DFT results

KBiSe2 (R-3m)
functional: r2SCAN+rVV10
rms displacement at 298 K (K, c): 0.127 Å
rms displacement at 298 K (K, perpendicular to c): 0.137 Å
rms displacement at 298 K (Bi, c): 0.120 Å
rms displacement at 298 K (Bi, perpendicular to c): 0.110 Å
rms displacement at 298 K (Se, c): 0.107 Å
rms displacement at 298 K (Se, perpendicular to c): 0.110 Å

Ag2Zr(PO4)2 (#147)
functional: r2SCAN
bulk modulus: 72 GPa

AsS2 (#5)
functional: G0W0@r2SCAN
theoretical band gap by G0W0: 2.36 eV

BaPt2P3 (#14)
functional: r2SCAN+SOC
remark: The undoped crystal's own electrons and holes change the coefficient by 10 μV/K or more up to 10¹⁸ per cm³ at 300 K, up to 10²⁰ at 600 K and up to 10²⁰ at 900 K, and the second set's often at heavier doping and lower temperature too. Those values hang on the gap, and on giving electrons and holes the same relaxation time. r2SCAN usually makes a gap too narrow. HSE06 gives these bands a gap of 0.46 eV
undoped Seebeck coefficient (third, 300 K): -103 μV/K
undoped Seebeck coefficient (third, 600 K): -182 μV/K
undoped Seebeck coefficient (third, 900 K): -158 μV/K

(0 1 5) MoPt2 surface (#71)
functional: RPBE
surface energy: 2.1 J/m2

Ca2MoNi3P4 (#115)
functional: r2SCAN
interband ε2 (0.5 eV): 34
interband ε2 (0.75 eV): 23
interband ε2 (1 eV): 26
interband ε2 (1.25 eV): 17
interband ε2 (1.5 eV): 17
interband ε2 (2 eV): 19

Sc7Cu2Te2 (#44)
functional: r2SCAN
shear modulus: 39.9 GPa
Young's modulus: 101 GPa
Poisson ratio: 0.27
density: 4.76 g/cm³
hydrostatic bulk modulus: 73.7 GPa
universal anisotropy index: 0.24

SbTe2Se6 (#12)
functional: r2SCAN+rVV10
bulk modulus: 31 GPa

Na6CaI8 (#225)
functional: r2SCAN+rVV10
vibrational free energy (50 K): 16 meV/atom
vibrational free energy (100 K): 8 meV/atom
vibrational free energy (200 K): -24 meV/atom
vibrational free energy (298 K): -67 meV/atom
vibrational free energy (600 K): -245 meV/atom
vibrational free energy (1000 K): -542 meV/atom

TaW3B4 (#25)
functional: PBEsol
phonon-limited resistivity at 300 K: 13 μΩ cm

rhombohedral BaTiO3, under uniaxial strain of +0.75% in the [11-20] direction
functional: optB88-vdW
volume: 13 Å³/atom
observed: unstrained BaTiO3 (R3m): volume 12.83 Å³/atom (diffraction)

Sm2O3 (#206)
functional: r2SCAN
rms displacement along one axis at 0 K (Sm): 0.030 Å
rms displacement along one axis at 0 K (O): 0.055 Å

Ba2Sn3O8 (#12)
functional: HSE06
electronic permittivity: 3.38
refractive index: 1.84
birefringence: 0.082
reflectance below the gap: 0.087
electronic polarisability: 22.3 Å³ per formula unit

(2 1 0) CaAuIn surface (#62), top layer Au, then Ca
functional: r2SCAN
work function: 3.5 eV

TaNbAsN (#7)
functional: PBEsol
density of states within about 0.2 eV of the Fermi level: 0.238 states/eV per atom

Ag2InGaS4 (#82), silicon replacing gallium, under the most favorable growth conditions for the defect
functional: r2SCAN with HSE06 band edges
formation energy with Fermi level in mid gap: 0.24 eV